The element Am has a first ionization energy of 5.97 eV. For Ga, the first ionization energy is 6.00 eV. The measured first ionization energy of Te is 9.01 eV. The first ionization energy of Ru is 7.36 eV.